First-principles data

At the r2SCAN meta-GGA level, the (01-1) surface of KNaCuSi4O10 in P-1 (ending in half a plane of O over Si, O, half a plane of O and O, from the bulk band edges) shows a CBM depth below vacuum of 3.89 eV.
At the r2SCAN meta-GGA level, the (100) face of ordered W0.5Mo0.5O3 in #38 (terminated by half a layer of O, with MoO2 beneath, from the bulk band edges) shows a VBM depth below vacuum of 7.77 eV.
According to rev-vdW-DF2, PtTaF6 in C2/m has a volume of 15.2 Å^3/atom.
At the r2SCAN meta-GGA level, cesium nickel hexacyanoferrate(II) (Cs2NiFe(CN)6) in #225 (at 300 K) shows a third- to second-order force ratio F3/F2 in percent at classical thermal displacements of 16.
At the BEEF-vdW level, HgNbRh2 in #139 shows an E_form of -0.15 eV atom⁻¹.
At the r2SCAN+rVV10 level, BaGeSe2 in #26 (at 300 K) shows a lattice thermal conductivity of 1.9 W/mK, an isotope-pure lattice thermal conductivity (LTC) of 1.9 W/mK, a phonon thermal conductivity for a grain size of 100 nm of 1.5 W/mK, a thermal diffusivity α (lattice only) of 1.4 mm²/s, a CV per unit volume of 1.39 MJ/(m³ K) and a heat-capacity-weighted relative anharmonic linewidth (% of phonon frequency) of 2.4.
At the DFT-LDA level, anti-CdI2-type dititanium oxide in #164 (+1% uniaxial strain along [1-100]) shows a lowest zone-center optical phonon frequency (negative if imaginary) of 158.4 cm-1.
At the HSE06 hybrid DFT level, N2SiSr in #64 (on the lattice of BaSiN2) shows an average nearest-neighbour interatomic distance of 2.001 Å and a mean bond length between the Sr site and its 6 nearest neighbours of 2.858 Å.
At the r2SCAN meta-GGA level, the (100) surface of ScPtBi in F-43m shows a surface energy γ of 1.18 J m⁻².
At the r2SCAN+rVV10 level, calcium superoxide (Ca(O2)2) in #141 (remark: the magnetic order is undecided) shows a net spin moment of 0.40 μB per atom.
At the r2SCAN meta-GGA level, tetragonal barium cyanamide shows a B0 of 63 GPa. As measured, it has a bulk modulus of 69 GPa (tetragonal, powder, 300 K, high-pressure synchrotron X-ray diffraction in diamond anvil cell).
According to r2SCAN meta-GGA, AgAsIrO6 in #163 has an E_form of -0.83 eV atom⁻¹.
At the r2SCAN meta-GGA level, O6RuSr4 in #167 (at 600 K) shows a 50% quantile of the κL-weighted phonon frequency distribution for a 100 nm grain size of 78 cm-1 and a 90% quantile of the κL-weighted phonon frequency distribution for a 100 nm grain size of 258 cm-1.
According to r2SCAN+rVV10, Ni3B(011)/La2Hf2O7(110) has a shortest interatomic distance across the interface of 1.93 Å and an interface dipole potential step ΔV of 1.69 eV.
According to r2SCAN meta-GGA, NbV3Sn2C2 in P3m1 has a volume of 14.1 Å^3/atom.
According to r2SCAN+U, CrF6Np in #148 has a volume of 15.1 Å^3/atom.
At the HSE06 hybrid DFT level, Ca5Mn8O21Sr3 in #1 shows a theoretical single-spin-channel band gap of 3.56 eV.
According to r2SCAN+rVV10 with HSE06 band edges, interstitial In in BiInTe2 in R3m (remark: further charges may be stable; The perfect crystal gains by a distortion that a defect or a carrier set off in another calculation, so it is probably unstable at 0 K, and these numbers are for the undistorted form) has a trap level Et − Ev (+/-) of 0.08 eV and a trap depth Ec − Et (+/-) of 0.06 eV.
At the DFT (PBEsol) level, the (110) face of AlCuGe in #216 (6.1 Å film) shows a density of states within about 0.2 eV of the Fermi energy of 0.458 states/eV per atom.
According to r2SCAN+SOC, AsBi3Te6 in #160 (remark: The undoped crystal's own electrons and holes change the coefficient by 10 μV/K or more up to 10¹⁹ per cm³ at 300 K, up to 10²⁰ at 600 K and up to 10²⁰ at 900 K, and the second set's often at heavier doping and lower temperature too. Those values, of which some even have their sign reversed, hang on the gap, and on giving electrons and holes the same relaxation time. r2SCAN usually makes a gap too narrow. HSE06 gives these bands a gap of 0.07 eV) has a thermoelectric power of the undoped crystal parallel to the c axis at 300 K of 243 μV/K.
At the r2SCAN meta-GGA level, VZn13 in C2/m shows a largest sphere-integrated spin magnetisation of 1.32 μ_B.
According to r2SCAN meta-GGA, B3Ga2Li2O9Rb in #13 has a F_vib(50 K) of 96 meV per atom, a F_vib(100 K) of 94 meV per atom, a F_vib(200 K) of 85 meV per atom, a F_vib(298 K) of 71 meV per atom, a F_vib(600 K) of -5 meV per atom and a F_vib(1000 K) of -155 meV per atom.
At the EAM (force field) level, Fe2Ni2PdPt in #123 (remark: doubtful: it relaxed to a cell whose proportions differ from the given one's by over 8%) shows a B0 of 170 GPa.
At the r2SCAN meta-GGA level, AgAu4Ca2Ga3 in #115 shows a number of electrons in occupied 4p states per Ga atom of 2.7 and a centre of gravity of the occupied Ga 4p states with respect to the Fermi energy of -3.14 eV.